Q: What does r²SCAN give for KCu4As2 [R-3m] (remark: metallic, and in good metals electrons carry most of the heat)?
A: The K/G is 2.77, the longitudinal wave velocity is 3.93 km/s, the transverse sound velocity is 1.94 km/s, the Debye-averaged speed of sound is 2.18 km/s, the Θ<sub>D</sub> is 248 K and the lower limit of lattice thermal conductivity is 0.64 W/(m·K).

Task: estimate the PET-OMAD-S (machine-learned potential) result for ScPt<sub>5</sub>In<sub>2</sub> [I4/mmm] (-0.75% biaxial strain in the (001) plane).
Answer: cell volume per atom 16.3 A^3/atom

Q: What does HSE06 with spin–orbit coupling give for electron carriers in BaZnP<sub>2</sub>O<sub>7</sub> [P-1]?
A: The Seebeck coefficient (1e+18 cm⁻³ doping, 600 K) is -501 μV K⁻¹, the Seebeck coefficient (1e+19 cm⁻³ doping, 600 K) is -306 μV K⁻¹ and the Seebeck coefficient (1e+20 cm⁻³ doping, 600 K) is -130 μV K⁻¹.

Task: estimate the r²SCAN result for GdNi<sub>5</sub> [P6/mmm].
Answer: magnetization M 0.87 Bohr magnetons per atom
Experimentally, it has a saturation moment per atom of 1.13 μB (CaCu5 type, saturation moment per rare earth ion, Ni non-magnetic).

Q: What does r²SCAN give for calcite-type CoCO<sub>3</sub>?
A: The magnetization M is 0.00 Bohr magnetons per atom.

Task: estimate the r2SCAN+rVV10 result for Sn<sub>2</sub>IrO<sub>6</sub> [R-3m].
Answer: magnetization M 0.06 Bohr magnetons per atom

Q: What does r²SCAN give for Pb6S2SeTe3 [C2/m] (+1.5% biaxial strain in the (001) plane)?
A: The cell volume per atom is 31.5 A^3/atom.

Task: estimate the HSE result for RbGeCl3 [P21/m].
Answer: calculated minimum direct band gap 4.63 eV and calculated band gap in the presence of spin-orbit coupling 4.61 eV
In the lab, it shows an optical gap of 3.9 eV (powder, UV-visible absorption edge).

Q: What does r²SCAN give for SmPtAl [Pnma] (remark: metallic, and in good metals electrons carry most of the heat)?
A: The κ<sub>el</sub> at room temperature from the Wiedemann–Franz relation is 14 W/(m·K), the K/G is 3.34, the longitudinal wave velocity is 3.98 km/s, the transverse sound velocity is 1.84 km/s, the Debye-averaged speed of sound is 2.08 km/s, the Θ<sub>D</sub> is 226 K and the lower limit of lattice thermal conductivity is 0.57 W/(m·K).

Task: estimate the r2SCAN with spin–orbit coupling result for WFePt<sub>4</sub> [P4/mmm].
Answer: Fe orbital moment for magnetization along the c axis 0.050 Bohr magnetons

Q: What does r²SCAN give for Ba<sub>2</sub>NbO(PO<sub>4</sub>)<sub>2</sub>F [P2<sub>1</sub>] (remark: signs depend on the cell's orientation)?
A: The EO coefficient r41 is -0.08 pm/V and the EO coefficient r52 is -0.02 pm/V.

Task: estimate the r2SCAN+rVV10 result for InMoS<sub>2</sub> [P6<sub>3</sub>/mmc].
Answer: maximum ρλ over the transport axes 16.6 ×10⁻¹⁶ Ω m²

Q: What does r²SCAN give for ScMgCu<sub>4</sub> [F-43m]?
A: The imaginary dielectric function ε<sub>2</sub> (interband only) at 3 eV is 11 and the imaginary dielectric function ε<sub>2</sub> (interband only) at 5 eV is 7.6.

Q: What does r2SCAN+D3 give for magnesite (MgCO3) [R-3c] (remark: of the electrons alone, at long wavelengths)?
A: The RI is 1.63 and the birefringence is 0.177.
Measurements on MgCO3 (R-3c) find a refractive index of 1.65 (magnesite, orientation-averaged, visible, relative to air) and a size of the birefringence of 0.202 (magnesite, single crystal, at 589 nm).

Task: estimate the r2SCAN with HSE06 band edges result for a native sulfur interstitial (S<sub>i</sub>) in Mg<sub>4</sub>HgS<sub>5</sub> [R3m].
Answer: zero-phonon energy for electron capture at a centre of charge +2 1.61 eV, reorganisation energy λ for electron capture by a centre of charge +2 1.06 eV, avg. phonon energy (e⁻ capture at q = +2) 22 meV, lower bound on the Huang–Rhys factor S for electron capture in charge state +2 47.9 and classical barrier for nonradiative electron capture in the +2 charge state 0.07 eV

Task: estimate the r²SCAN result for BiScO<sub>4</sub> [Cmmm].
Answer: percent a-axis strain at 1% volumetric strain 0.34, relative change in lattice constant b (%) for a volume expansion of 1% 0.47 and percentage change in lattice constant c for a volume change of 1% 0.19